DFT results

r²SCAN+D3 run on WOF4 [P-1, No. 2] (remark: D3 may have made this false) finished: a-axis length = 4.985 Å, length of lattice vector b = 8.556 Å, length of lattice vector c = 8.578 Å, lattice angle α = 112.52 degrees, angle β between lattice vectors a and c = 93.97 degrees, γ = 94.15 degrees
GGA-PBEsol run on Ca4GdO10B3 [Cm, No. 8] finished: a-axis length = 8.044 Å, length of lattice vector b = 15.937 Å, length of lattice vector c = 3.533 Å, angle β between lattice vectors a and c = 101.22 degrees [observed: a = 8.105, b = 16.032, c = 3.56 Å (295 K, powder XRD, on the paper's own axes)]
GGA-PBEsol run on LaAgCs2Cl6 [Fm-3m, No. 225] finished: a-axis length = 10.82 Å, volumetric mass density = 3.807 g/cc, mean nearest-neighbour (NN) spacing = 2.909 Å
r²SCAN run on Fe2Sb [P4/nmm] finished: a-axis length = 4.017 Å, length of lattice vector c = 6.048 Å, volumetric mass density = 7.943 g/cc, mean nearest-neighbour (NN) spacing = 2.552 Å, mean Sb–neighbor distance (9 nearest neighbors) = 2.782 Å